Calculated properties

When rhombohedral Mg3HfNi8 (R3m) is calculated with DFT (r2SCAN), the absorption of a small sphere in water (400 to 700 nm) is 20 μm²/μm³ and the absorption of a small sphere in water (700 to 1350 nm) is 4.3 μm²/μm³.
We ran PET-OMat-S (machine-learned potential) on tetragonal V5Al (P4/mmm) and found that its lowest optical phonon at the zone centre (negative if imaginary) is 95.09 cm⁻¹.
We ran DFT (r2SCAN) on Ca3Pt9SiB2 (P-3m1) and found that its mean Bader basin volume (Ca) is 12.2 Å³, its mean Bader basin volume (Pt) is 21.5 Å³, its mean Bader basin volume (Si) is 10.6 Å³ and its mean Bader basin volume (B) is 5.7 Å³.
We ran DFT (r2SCAN) on tetragonal InOsO4 (I41md) and found that its energy of formation is -1.38 eV per atom.
We ran DFT (r2SCAN) on orthorhombic YMgO (Cmce) and found that its shear modulus is 22.3 GPa, its Young's modulus is 59.3 GPa, its Poisson ratio is 0.33, its density is 3.41 g/cm³, its hydrostatic bulk modulus is 57.1 GPa and its universal anisotropy index is 5.0.
We ran r2SCAN+D4 on rhombohedral As2Te2S (R-3m) and found that its shear modulus is 22 GPa and its Young's modulus is 54 GPa.
When a hydrogen interstitial in rhombohedral La2GeI2 (R-3m) is calculated with r2SCAN+rVV10 with HSE06 band edges (remark: further charges may be stable), the transition level above valence band (+1/-1) is 0.59 eV and the transition level below conduction band (+1/-1) is 0.11 eV.
When p-type conduction in hexagonal bismuth tellurochloride (P63mc) is calculated with r2SCAN + spin-orbit coupling (remark: The undoped crystal's own electrons and holes change the coefficient by 10 μV/K or more up to 10¹⁸ per cm³ at 600 K and up to 10¹⁹ at 900 K, and the second set's often at heavier doping and lower temperature too. Those values, of which some even have their sign reversed, hang on the gap, and on giving electrons and holes the same relaxation time. r2SCAN usually makes a gap too narrow. HSE06 gives these bands a gap of 0.78 eV), the highest power factor over relaxation time (with a coefficient of at least 100 microvolt per K, 300 K) is 2.2 ×10¹⁰ W/(m K² s) and the highest power factor over relaxation time (with a coefficient of at least 100 microvolt per K, 600 K) is 7.2 ×10¹⁰ W/(m K² s).
We ran r2SCAN+D3(BJ) on monoclinic In4SeS3 (Cm) ((100)-plane biaxial strain: +1%) and found that its lowest optical phonon at the zone centre (negative if imaginary) is 45.92 cm⁻¹.
When Ni7Ir3 (C2/m) is calculated with DFT (r2SCAN), the calculated band gap with spin-orbit coupling is 0.00 eV.
When wurtzite beryllium oxide (P63mc) is calculated with r2SCAN0, the volume is 6.7 Å³ per atom. Measurements on it find a volume of 6.90 Å³/atom (diffraction).
When orthorhombic CsRb2SrBr5 (Immm) is calculated with r2SCAN+rVV10, the volume is 42.5 Å³ per atom.
We ran DFT (r2SCAN) on tetragonal Ca2Zn4GaSi3 (P-4m2) and found that its states at the Fermi level per eV per atom of its element (Ca 3d) is 0.17, its states at the Fermi level per eV per atom of its element (Zn 3d) is 0.011, its states at the Fermi level per eV per atom of its element (Ga 4s) is 0.084, its states at the Fermi level per eV per atom of its element (Ga 4p) is 0.23 and its states at the Fermi level per eV per atom of its element (Si 3p) is 0.25.
We ran SevenNet-l3i5+D3(BJ) (machine-learned potential) on a copper-for-zinc substitution (site 3 of 3) in monoclinic MgZn3O4 (Cc) (site fraction 1/12) and found that its substitution energy is 2.69 eV.
We ran DFT (r2SCAN) on monoclinic Sc6AsP2Se3 (C2/m) and found that its elastic constant (C46) is -7.6 GPa.
When monoclinic MgInF3 (C2/m) is calculated with r2SCAN+rVV10 shifted to the HSE06 gap, the refractive index at long wavelengths is 1.94, the electronic permittivity is 3.76, the refractive index at 589 nm is 2.12, the birefringence at long wavelengths is 0.366, the birefringence at 589 nm is 0.586 and the Abbe number is 6.0.
When Rh3Zn2Ge (P-3m1) is calculated with DFT (r2SCAN), the permittivity at 633 nm (ε1) is 4.7 and the permittivity at 633 nm (ε2) is 18.
When monoclinic Ta2PtPd4 (C2/m) is calculated with r2SCAN+SOC, the energy of formation is -0.51 eV per atom.
We ran r2SCAN+rVV10 on trigonal Ba2HOBr (P3m1) (calculated at 600 K) and found that its lattice thermal conductivity is 1.9 W/(m K), its isotopically pure lattice thermal conductivity is 1.9 W/(m K), its lattice thermal conductivity in 100 nm grains is 1.7 W/(m K), its lattice thermal diffusivity is 1.3 mm²/s, its isochoric heat capacity is 1.49 MJ/(m³ K) and its heat capacity weighted anharmonic linewidth percent of frequency is 5.9.
When orthorhombic CsLi2F3 (Immm) (fixed RbLi2F3 cell) is calculated with DFT-PBEsol (remark: without LO-TO splitting), the top optical phonon is 452 cm⁻¹.
We ran r2SCAN+U shifted to the HSE06 gap on triclinic Li3Cr2(PO4)2F2 (P-1) and found that its refractive index at 589 nm (at 41° from b) is 1.69, its refractive index at 589 nm (at 49° from b) is 1.72 and its refractive index at 589 nm (at 16° from c) is 1.80.
We ran DFT (r2SCAN) on La2Ir4Ga3Ge (P-4m2) and found that its quadrupole coupling size (Ge) is 12.8 MHz and its highest NQR line (Ge) is 2.14 MHz.
We ran DFT (r2SCAN) on orthorhombic Ti2V2Ga3 (Cmmm) and found that its quadrupole coupling size (V) is 1.74 MHz and its highest NQR line (V) is 0.346 MHz.
We ran rev-vdW-DF2 on orthorhombic praseodymium bromide (Cmcm) and found that its net moment is 0.50 μB per atom.